r²SCAN gives YRu3Si2 (P6/mmm, No. 191) a N(E_F) of 0.59 per eV per atom. r²SCAN predicts that Mg2Zr3NiIr2Al (Amm2, No. 38) has a stiffness matrix element C44 of 46.6 GPa, a stiffness matrix element C55 of 77.6 GPa and a stiffness matrix element C66 of 67.2 GPa. r2SCAN+rVV10 gives amorphous Zn79Si21 oxide (remark: a learned potential made the glass; this method failed its lab check; its conductivities tend to be low) a k_AF (T = 300 K) of 0.674 W/(m·K) and a thermal diffusivity coefficient at 300 K of 0.268 mm²/s. HSE predicts that C15H7NO3S (P-1, No. 2) has a theoretical electronic band gap of 2.46 eV. r²SCAN gives a substitutional zirconium impurity at the hafnium site in amorphous lanthanum-hafnium-oxygen (18.2 at.% La, 18.2 at.% Hf and 63.6 at.% O) (site-averaged, E_F = E_VBM, chemical potentials referenced to ω-Zr and hcp Hf) (remark: the same calculation in HSE06 failed its lab check; a learned potential made the glass) a formation energy in charge state +1 of 0.10 eV, a formation energy in charge state 0 of 0.23 eV and a formation energy in charge state -1 of 4.22 eV. r²SCAN predicts that ordered Hf0.5Zr0.5Pt2Al (P-6m2, No. 187) has a mean Bader effective charge Q_B of Hf of 1.96 e, a mean Bader effective charge Q_B of Zr of 1.90 e, a mean Bader effective charge Q_B of Pt of -1.98 e and a mean Bader effective charge Q_B of Al of 2.02 e. r²SCAN gives YScCTe (P6_3mc, No. 186) a theoretical E_g (with SOC) of 0.00 eV. rev-vdW-DF2 predicts that Fe5Ni (P4/mmm, No. 123) (remark: not the ground state) has a magnetic moment of 2.13 μB/atom. r2SCAN+rVV10 predicts that RaHfAs2 (R-3m, No. 166) has an interband contribution to ε_2 at 3 eV of 7.0 and an interband contribution to ε_2 at 5 eV of 9.9. r²SCAN predicts that BaSrMgSi2O7 (P2_1, No. 4) (remark: signs depend on the cell's orientation) has a piezo coefficient d34 of -0.4 pC/N and a piezo coefficient d36 of 1.7 pC/N. r²SCAN predicts that TiVB2 (Amm2, No. 38) has an unscreened free-electron (Drude) plasma energy of 4.49 eV, a lowest unscreened intraband plasma energy over electric-field directions of 3.60 eV, a lowest plasmon energy ħω_pl of 9.98 eV, an α_s (opaque sample) of 47 %, a daylight transmittance of a 10 nm film of 25 % and a hyperbolic bandwidth of 0.00 eV. r2SCAN+rVV10 predicts that Sr2Cu (C2/m, No. 12) has an elastic shear modulus of 10.4 GPa, a Young's modulus E of 25.8 GPa, a lateral contraction ratio ν of 0.24, a mass per unit volume of 3.49 g/cm^3, a modulus of hydrostatic compression of 15.8 GPa and an A^U of 0.75. r2SCAN+rVV10 predicts that a-Al-B-O-N (cation ratio Al:B = 55:45, N/(N+O) = 0.1) (remark: a learned potential made the glass) has a mass density ρ_m of 2.618 g/cm^3, an elastic modulus of 106.669 GPa, an avg. CN of cations of 3.905, a bond length averaged over all bonds of 1.672 Å and a formation energy of -2.694 eV/atom. r²SCAN predicts that the (301) surface of Nb2C (Pnma) has an E_vac − E_F of 4.22 eV. r2SCAN+rVV10 predicts that AgNb2Se2S4 (C2/m, No. 12) has an absorption cross section per unit volume of a small sphere in water from 400 to 700 nm of 14 μm²/μm³ and an absorption cross section per unit volume of a small sphere in water from 700 to 1350 nm of 6.2 μm²/μm³. rVV10 gives C30H20OTe (P-1, No. 2) a mass per unit volume of 1.657 g/cm^3, a mean nearest-neighbour (NN) spacing of 1.180 Å, a cell parameter a of 8.734 Å and an average distance from the Te site to the atoms in its nearest-neighbour shell of 1.859 Å. r²SCAN gives LiZnGe (Pnma) (no spin) a theoretical electronic band gap of 0.00 eV. r2SCAN+rVV10 gives Cu2CdSiS4 (Pmn2_1, No. 31) a lattice thermal conductivity along the a axis at 300 K from the Boltzmann transport equation with r2SCAN of 4.24 W/(m·K), a κ_lat,b (300 K, BTE, r2SCAN) of 3.24 W/(m·K), a κ_L along c at 300 K (r2SCAN-BTE) of 4.24 W/(m·K), a κ-weighted median phonon MFP (r2SCAN, BTE, 300 K) of 130.4 nm, an isotopically pure average lattice thermal conductivity at 300 K (r2SCAN, BTE) of 3.95 W/(m·K) and a four-phonon scattering fraction for heat-carrying modes at 300 K from the Boltzmann transport equation with r2SCAN of 15.4 %. r²SCAN gives the (001) surface of Ti3RuO8 (Immm) a surface formation energy of 0.72 J/m^2. rMS-RPBEl predicts that CaInAlF6 (P312, No. 149) has a formation enthalpy of -3.06 eV/atom. r²SCAN predicts that RhSn4 (10-10) (P3_121, No. 152) (outermost layer half a plane of Sn, subsurface Sn) has a mean of the two principal surface stresses (tension positive) of 0.6 N/m. MACE-MPA-0 (machine-learned potential) predicts that Be3ZnS3Se (P3m1, No. 156) has a Hill-averaged shear modulus G_H of 43.47 GPa, an E_Hill of 110.9 GPa, an elastic modulus C11 of 132.3 GPa, an elastic modulus C12 of 50.84 GPa, an elastic modulus C13 of 46.61 GPa and an elastic modulus C33 of 197.6 GPa. r²SCAN gives BaPd4Al8 (I4/mmm, No. 139) a perceptual lightness L* of 78, a color coordinate a* of 1, a yellowness (b*) of 2 and a chroma (C*_ab) of 2. SevenNet-0 (machine-learned potential) gives ZrTa7Al4C4 (Cm, No. 8) a compression modulus of 157 GPa. r2SCAN+rVV10 gives Ba2ZnSbSe5 (Cmc2_1, No. 36) a ρλ along the worst axis of 90.2 ×10⁻¹⁶ Ω m². r²SCAN gives Y3Pd (Cmcm, No. 63) a mean Bader atomic volume of yttrium of 25.1 Å3 and a mean Bader atomic volume of palladium of 37.1 Å3. G₀W₀@r2SCAN gives CaZn2N2 (P-3m1, No. 164) a theoretical QP gap at the G0W0 level of 2.01 eV. Experiment gives it a band gap of 1.9 eV (crystalline CaZn2N2, powder, 300 K, optical absorption). r²SCAN gives FeCo2Zn (P4/mmm, No. 123) a Fe 3d PDOS at E_F (states/eV/Fe atom) of 0.12, a Co 3d PDOS at E_F (states/eV/Co atom) of 0.54 and a Zn 3d PDOS at E_F (states/eV/Zn atom) of 0.020. HSE06+SOC gives conduction-band electrons in ZrCl (zirconium monochloride) (R-3m, No. 166) a Seebeck coefficient α for a doping density of 1e+18/cm³ at 900 K of -34 μV K⁻¹, a Seebeck coefficient α for a doping density of 1e+19/cm³ at 900 K of -35 μV K⁻¹, a Seebeck coefficient α for a doping density of 1e+20/cm³ at 900 K of -46 μV K⁻¹ and a Seebeck coefficient α for a doping density of 1e+21/cm³ at 900 K of -100 μV K⁻¹. r2SCAN+SOC gives valence-band holes in NaBrO2·3H2O (P-1, No. 2) (remark: The holes are so heavy that they may hop rather than move in bands, which the calculation assumes) a Seebeck coefficient α for a doping density of 1e+18/cm³ at 600 K of 744 μV K⁻¹, a Seebeck coefficient α for a doping density of 1e+19/cm³ at 600 K of 545 μV K⁻¹, a Seebeck coefficient α for a doping density of 1e+20/cm³ at 600 K of 347 μV K⁻¹ and a Seebeck coefficient α for a doping density of 1e+21/cm³ at 600 K of 148 μV K⁻¹. r2SCAN+rVV10 predicts that Sr2HgBiP (P21/m) has a reflectance at 450 nm of 40 %, a reflectance at 550 nm of 42 %, a reflectance at 633 nm of 43 % and a reflectance at 650 nm of 43 %. r2SCAN+U and HSE06 gives CaNi2O4 (P2/c, No. 13) a wavenumber of the most intense infrared band of 536 cm^-1, an intensity of the strongest IR band of 422 km/mol, an IR intensity summed over all modes of 3544 km/mol and a highest LO frequency of the IR-active modes of 687 cm^-1.